DFT results

BaNi5Si3 (space group Cmcm) was studied in DFT (r2SCAN), where its hyperbolic window width equals 0.00 eV and its average interband ε₂ between 800 and 2500 nm equals 38.
Within DFT (r2SCAN), Nb2Mn3Ir (space group C2/m, monoclinic) is found to have a ħω_p of 1.89 eV, a Fermi velocity vF (rms) of 1.49 ×10⁵ m/s, a ρλ of 22.3 ×10⁻¹⁶ Ω m², a minimum plasma energy ħω_p of 1.84 eV, a plasma frequency along the direction where it is highest of 1.99 eV and a best-axis ρλ of 20.5 ×10⁻¹⁶ Ω m².
Within r2SCAN+U, ZnFeP2O7 (space group P-1) is found to have a net spin moment of 0.0 μB per atom.
Substitutional Cd on the Sn site in Ni2SnAs (space group Pmmn, orthorhombic) (1 out of 8) was studied in DFT (r2SCAN), where its density of states N(E) averaged over approximately EF ± 0.4 eV equals 0.506 states/eV per atom.
Within DFT (r2SCAN), ZnAl2O4 spinel is found to have a one-dimensional r.m.s. amplitude of vibration of zinc atoms at 298 K of 0.064 angstrom, a one-dimensional r.m.s. amplitude of vibration of aluminum atoms at 298 K of 0.057 angstrom and a one-dimensional r.m.s. amplitude of vibration of oxygen atoms at 298 K of 0.061 angstrom.
NaBa2O6Cl (space group Fm-3m, cubic) was studied in rSCAN, where its effective mass of electrons equals 0.55 m0.
A pair made of Si on the N site and substitutional C on the N site in beta-Si3N4 (space group P63/m, hexagonal) was studied in PBE0 (remark: the host may rearrange around C_N–Si_N(+4); C_N–Si_N(+4) may not be converged; the host may rearrange around C_N–Si_N(+2)), where its (4+/2+) CTL above the VBM equals 0.43 eV.
Within DFT (r2SCAN), VFe4Pd5 (space group P4/mmm, tetragonal) is found to have an electric field gradient Vzz at V of 1.86 ×10²¹ V/m², an asymmetry parameter η of the V EFG tensor of 0.00, an absolute value of the nuclear quadrupole coupling constant of vanadium of 2.34 MHz and a highest V NQR frequency of 0.501 MHz.
Within PBEsol+DMFT, neutral Co on the Y site in YMnCo4 (space group F-43m, cubic) (24-atom supercell) is found to have a maximum long-time d-shell magnetic moment in the paramagnetic phase of 3.850 μB and an instantaneous d-shell moment (maximum over sites) of 3.953 μB.
Within DFT (r2SCAN), CrP (space group Pnma) is found to have an average self-force constant of Cr of 192 N/m and an average self-force constant of P of 178 N/m.
Within optPBE-vdW, Ni3Au2CuSn2 (space group Pm, monoclinic) (+2.4% uniaxial deformation along [100]) is found to have a density of states N(E) averaged over approximately EF ± 0.2 eV of 0.564 states/eV per atom.
The (100) surface of V2MnRu (space group P4/mmm) (ending in half a plane of V over MnRu) was studied in DFT (r2SCAN), where its work function equals 3.6 eV.
HfV2Fe9 (space group R-3m) was studied in DFT (r2SCAN), where its electric field gradient Vzz at Hf equals 20.6 ×10²¹ V/m², its asymmetry parameter η of the Hf EFG tensor equals 0.00, its absolute value of the nuclear quadrupole coupling constant of hafnium equals 1682 MHz, its highest Hf NQR frequency equals 360 MHz, its electric field gradient Vzz at V equals 1.17 ×10²¹ V/m² and its asymmetry parameter η of the V EFG tensor equals 0.00.
spinel Lu2MgSe4 was studied in r2SCAN+rVV10, where its incompressibility equals 61 GPa.
Ta3GeN (space group Cmcm, orthorhombic) was studied in PET-OMat-S (machine-learned potential) (remark: without LO-TO splitting), where its ω_max(Γ) equals 648 cm-1.
Within r2SCAN+rVV10, FrCm2Cl8 (space group Cmmm, orthorhombic) is found to have a mean net atomic charge of Fr from Bader analysis of 0.90 e, an average Bader charge of Cm of 2.07 e and a mean net atomic charge of Cl from Bader analysis of -0.63 e.
Ti3Sn (space group Pm-3m, cubic) (+1% uniaxial deformation along [111]) was studied in vdW-DF-cx (remark: doubtful), where its mean magnitude of the group velocity on the Fermi surface equals 1.881 10⁵ m/s.
Within r2SCAN+SOC, conduction-band electrons in B2CS (space group I-42d, tetragonal) is found to have a Seebeck coefficient (1e+18 cm⁻³ doping, 600 K) of -568 μV K⁻¹, a Seebeck coefficient (1e+19 cm⁻³ doping, 600 K) of -371 μV K⁻¹, a Seebeck coefficient (1e+20 cm⁻³ doping, 600 K) of -186 μV K⁻¹ and a Seebeck coefficient (1e+21 cm⁻³ doping, 600 K) of -54 μV K⁻¹.
ScZr4N5 (space group I4/m) was studied in DFT (r2SCAN), where its scandium 3d density of states at the Fermi energy per eV per scandium atom equals 0.32, its zirconium 4d density of states at the Fermi energy per eV per zirconium atom equals 0.50 and its nitrogen 2p density of states at the Fermi energy per eV per nitrogen atom equals 0.099.
Within hybrid DFT (HSE06), Rb3MoF7 (space group Cm, monoclinic) is found to have a size of the largest magnetic moment inside any molybdenum atomic sphere of 1.18 μB.
double perovskite Ba2NiMoO6 (space group Fm-3m) was studied in r2SCAN+U, where its density equals 6.64 g/cm^3 and its E_hull (compound itself excluded from the hull) equals -23 meV per atom.
Within HSE06+D3, gamma-CuBr (space group F-43m) is found to have a volume of 22 Å3/atom. In experiments on it, the volume is 23.09 Å³/atom (diffraction).
La3AlVS7 (space group P63) was studied in DFT (r2SCAN), where its absolute value of the nuclear quadrupole coupling constant of aluminum equals 1.10 MHz, its highest Al NQR frequency equals 0.331 MHz, its electric field gradient Vzz at V equals -0.62 ×10²¹ V/m², its asymmetry parameter η of the V EFG tensor equals 0.00, its absolute value of the nuclear quadrupole coupling constant of vanadium equals 0.780 MHz and its highest V NQR frequency equals 0.167 MHz.
Within DFT (r2SCAN), dhcp Co is found to have a d(log moment)/d(log volume) of 0.45 and an inverse volume compressibility of 224 GPa. In the lab, Co (hcp, P63/mmc) shows a bulk modulus of 196 GPa (extrapolated to 0 K).